- Ir3Ga (Cmmm): vdW-DF-cx atomic volume 14.2 Å^3/atom
- Ir8Ge (I4/mmm), biaxial ε∥ = +1%, (110) plane: GFN1-xTB (tight binding) atomic volume 14.0 Å^3/atom
- Ac3BiSn4O14 (R-3m): DFT-r2SCAN atomic volume 14.5 Å^3/atom
- LaCo2Si2 (Fmmm): SevenNet-l3i5 (machine-learned potential) atomic volume 16.2 Å^3/atom; vs lab value: LaCo2Si2 (I4/mmm): volume 16.27 Å³/atom (diffraction)
- CaPdAgSi2 (I-4m2): LAK atomic volume 18.8 Å^3/atom
- YScUO6 (P-31c): DFT-r2SCAN atomic volume 13.9 Å^3/atom
- Ni3Al5 (C2/m): DFT-PBEsol atomic volume 13.0 Å^3/atom
- Li2MgI4 (P-1): DFT-HSE06 atomic volume 30.6 Å^3/atom